Calculated properties

[r2SCAN with HSE06 band edges] chalcopyrite CuGaSe₂ (I-42d), magnesium-on-copper substitution (Mg_{Cu}), in the growth that favours it most (remark: further charges may be stable): ΔH_f (E_F = E_VBM + E_g/2) = 0.41 eV
[LAK] ordered ZrSe₀.₅S₀.₅ (Imma) (remark: doubtful: it includes the strain energy of another functional's geometry): E_f = -1.40 eV atom⁻¹
[r2SCAN meta-GGA] Zn₂Ga₄Al₅ (P-1): volume-normalized absorption cross section of a small nanosphere in water (400–700 nm) = 3.1 μm²/μm³, volume-normalized absorption cross section of a small nanosphere in water (700–1350 nm) = 0.96 μm²/μm³
[r2SCAN meta-GGA] Sr₃Cu₂ (R-3): maximum ρλ over the transport axes = 36.6 ×10⁻¹⁶ Ω m²
[r2SCAN meta-GGA] Cu2Pt4SiB2S10 (P2221): B_0 = 109 GPa
[HSE06 hybrid DFT] Pb₂ZrO₂Se₂ (I4/mmm), +2% uniaxial strain along [110]: volume = 20.6 A^3/atom
[r2SCAN meta-GGA] TiFeCo2Ir2Al2 (P-4m2): volume-normalized absorption cross section of a small nanosphere in water (400–700 nm) = 7.7 μm²/μm³, volume-normalized absorption cross section of a small nanosphere in water (700–1350 nm) = 3.0 μm²/μm³
[r2SCAN meta-GGA] Y₂MnInC (P4/mmm): maximum ρλ over the transport axes = 26.6 ×10⁻¹⁶ Ω m²
[r2SCAN meta-GGA] RbCd(CO₃)F (P-6c2): volume = 15.3 A^3/atom; vs expt.: volume = 15.23 Å³/atom (293 K, diffraction)
[r2SCAN+rVV10] columbite-type MgNb₂O₆(100) on a columbite-type CaNb₂O₆(100) substrate: work per unit area to separate the interface into two free surfaces = 2.76 J/m², shortest interfacial contact distance = 2.09 Å, dipole-induced potential shift at the interface = 2.50 eV
[r2SCAN+rVV10] Tl₃Pu₂HfS₆ (C2/m): principal EFG component V_zz at the Hf site = 4.28 ×10²¹ V/m², electric field gradient asymmetry η at the hafnium nucleus = 0.24, modulus of the hafnium nuclear quadrupole coupling e²Qq/h = 349 MHz, highest-frequency Hf NQR line = 74.3 MHz
[r2SCAN meta-GGA] La3Pd2 (C2/m): B_0 = 47 GPa
[r2SCAN meta-GGA] CaPt₄In₆ (P-6m2): elastic constant C11 = 140 GPa, elastic constant C12 = 95.6 GPa, elastic constant C13 = 99.5 GPa, elastic constant C33 = 136 GPa, elastic constant C44 = 33.9 GPa
[r2SCAN meta-GGA] PbZn₂(PO₄)₂ (P2₁/c): modulus of rigidity = 19 GPa, Young's modulus (Y) = 52 GPa
[r2SCAN + SOC] Cu₂HgSiS₄ (Pmn2₁) (remark: The undoped crystal's own electrons and holes change the coefficient by 10 μV/K or more up to 10¹⁸ per cm³ at 600 K and up to 10¹⁹ at 900 K, and the second set's often at heavier doping and lower temperature too. Those values, of which some even have their sign reversed, hang on the gap, and on giving electrons and holes the same relaxation time. r2SCAN usually makes a gap too narrow. HSE06 gives these bands a gap of 1.64 eV): σ_a/τ (undoped, 600 K) = 0.0058 ×10¹⁸ per Ω m s, σ_a/τ (undoped, 900 K) = 0.12 ×10¹⁸ per Ω m s, relaxation-time-normalized electrical conductivity of the undoped crystal parallel to the b axis at 600 K = 0.0026 ×10¹⁸ per Ω m s, relaxation-time-normalized electrical conductivity of the undoped crystal parallel to the b axis at 900 K = 0.050 ×10¹⁸ per Ω m s, undoped electrical conductivity over relaxation time along the c axis at 600 K = 0.0044 ×10¹⁸ per Ω m s, undoped electrical conductivity over relaxation time along the c axis at 900 K = 0.088 ×10¹⁸ per Ω m s
[HSE06 hybrid DFT] rutile GeO2 (P42/mnm), N on O's site next to interstitial H (remark: N_O–H_i(+4) may not be converged): metastable ε(5+/4+) − E_v = 0.07 eV, metastable E_c − ε(5+/4+) = 3.67 eV, metastable ε(4+/3+) − E_v = 0.42 eV, metastable E_c − ε(4+/3+) = 3.32 eV